ZnCrSF₅ (P1), mercury dopant on a zinc site (Hg_Zn) (4-fold site), 1 in every 4 substituted
functional: r2SCAN
M_tot per cell: 12 μ_B
highest spin moment of any atom: 2.542 μ_B

orthorhombic copper zinc silicon sulfide (2 3 0) surface, top layer half a layer of Cu₂ZnSiS₄, then Cu₂ZnSiS₄
functional: r2SCAN
shift of the outer Zn atoms toward the vacuum, relative to the slab midplane: -0.57 Å
shift of the outer Cu atoms toward the vacuum, relative to the slab midplane: -0.55 Å
shift of the outer Si atoms toward the vacuum, relative to the slab midplane: -0.74 Å

In₄BeZnS₈ (F4̄3m)
functional: r2SCAN
computed VBM–CBM gap: 1.9 eV

ScGeNbO₆ (P4₂nm)
functional: r2SCAN
computed VBM–CBM gap: 2.5 eV

MgB₂C₂ (Pnnm), at 10 gigapascals
functional: r2SCAN
volume per atom: 9 A^3/atom

GaFeSr₂AsO₃ (P4/nmm)
functional: r2SCAN
formation energy: -2.1 eV atom⁻¹

orthorhombic barium disilicide (Pnma)
functional: HSE06
computed minimum vertical gap between the valence and conduction bands: 1.41 eV
computed band gap including spin-orbit coupling: 1.28 eV
expt.: band gap = 1.3 eV; BaSi2 (Pnma): smallest direct gap = 1.39 eV (film, 500 nm, 295 K, direct absorption edge from photocurrent spectrum)

AlRu₄Hf₅ (P4/mmm), Mössbauer signal from 99Ru nuclei
functional: r2SCAN
mean IS (vs. metallic Ru): -0.10 mm/s